According to PET-OMat-S (machine-learned potential), hafnium niobium carbide (HfNbC2) (P4/mmm) has an elastic stiffness coefficient c44 of 154.3 GPa, a ν_H of 0.219, a longitudinal wave velocity of the polycrystalline aggregate of 6.939 km/s, a S-wave velocity of the polycrystalline material of 4.161 km/s and a Debye temperature from elastic constants of 599.9 K.

At the DFT-PBEsol level, zinc-blende BeTe shows an elastic stiffness coefficient c44 of 50.80 GPa, a ν_H of 0.224, a longitudinal wave velocity of the polycrystalline aggregate of 4.752 km/s, a S-wave velocity of the polycrystalline material of 2.834 km/s and a Debye temperature from elastic constants of 333.1 K.

At the PET-OMAD-S (machine-learned potential) level, TaSiC2 (R3m) shows an elastic stiffness coefficient c44 of 55.99 GPa, a ν_H of 0.311, a longitudinal wave velocity of the polycrystalline aggregate of 6.387 km/s, a S-wave velocity of the polycrystalline material of 3.343 km/s and a Debye temperature from elastic constants of 483.5 K.

As measured, MgCO3 (R-3c) has a C44 of 54.8 GPa (magnesite), a Poisson's ratio of 0.247 (magnesite), a longitudinal speed of sound of 8.2 km/s (magnesite), a transverse speed of sound of 4.75 km/s (magnesite) and a Debye temperature of 746.8 K (single crystal, 298 K, from elastic constants, Hill average from single-crystal elastic constants, ultrasonic pulse). According to PET-OMAD-S (machine-learned potential), magnesite (MgCO3) has an elastic stiffness coefficient c44 of 57.26 GPa, a ν_H of 0.231, a longitudinal wave velocity of the polycrystalline aggregate of 8.291 km/s, a S-wave velocity of the polycrystalline material of 4.907 km/s and a Debye temperature from elastic constants of 769.3 K.

According to MACE-MPA-0 (machine-learned potential), intermetallic Ru3Ag (P4/mmm) has an elastic stiffness coefficient c44 of 83.28 GPa, a ν_H of 0.288, a longitudinal wave velocity of the polycrystalline aggregate of 5.066 km/s, a S-wave velocity of the polycrystalline material of 2.765 km/s and a Debye temperature from elastic constants of 373.8 K.

At the DFT-PBEsol level, mercury zinc telluride (HgZnTe2) (P-4m2) shows an elastic stiffness coefficient c44 of 24.70 GPa, a ν_H of 0.332, a longitudinal wave velocity of the polycrystalline aggregate of 3.170 km/s, a S-wave velocity of the polycrystalline material of 1.591 km/s and a Debye temperature from elastic constants of 168.8 K.

According to PET-OMAD-S (machine-learned potential), nickeline (NiAs) (P63/mmc) (at 2 GPa) has an elastic stiffness coefficient c44 of 57.11 GPa, a ν_H of 0.366, a longitudinal wave velocity of the polycrystalline aggregate of 5.105 km/s, a S-wave velocity of the polycrystalline material of 2.343 km/s and a Debye temperature from elastic constants of 327.9 K.

At the DFT-PBEsol level, Ga3P2Sb (P3m1) shows an elastic stiffness coefficient c44 of 36.38 GPa, a ν_H of 0.255, a theoretical Vickers hardness (H_v, empirical model) of 6.098 GPa, a longitudinal wave velocity of the polycrystalline aggregate of 5.072 km/s, a S-wave velocity of the polycrystalline material of 2.908 km/s and a Debye temperature from elastic constants of 339.3 K.

In the lab, Cr (Im-3m) at ambient pressure shows a Poisson's ratio of 0.21 (polycrystal, 295 K), a longitudinal speed of sound of 6608 m/s (293 K), a transverse speed of sound of 3.992 km/s (298 K, quasi-isotropic) and a Debye temperature of 630 K (compiled low-temperature limit). In the lab, Cr (bcc, Im-3m) at ambient pressure shows a C44 of 100.8 GPa (single crystal, 298 K). At the DFT-PBEsol level, Cr (Im-3m) (under 8 GPa) shows an elastic stiffness coefficient c44 of 109.7 GPa, a ν_H of 0.310, a longitudinal wave velocity of the polycrystalline aggregate of 7.945 km/s, a S-wave velocity of the polycrystalline material of 4.171 km/s and a Debye temperature from elastic constants of 627.9 K.

According to PET-OMAD-S (machine-learned potential), magnesium cadmium sulfide (MgCd2S3) (P3m1) has an elastic stiffness coefficient c44 of 14.64 GPa, a ν_H of 0.369, a longitudinal wave velocity of the polycrystalline aggregate of 4.503 km/s, a S-wave velocity of the polycrystalline material of 2.053 km/s and a Debye temperature from elastic constants of 238.8 K.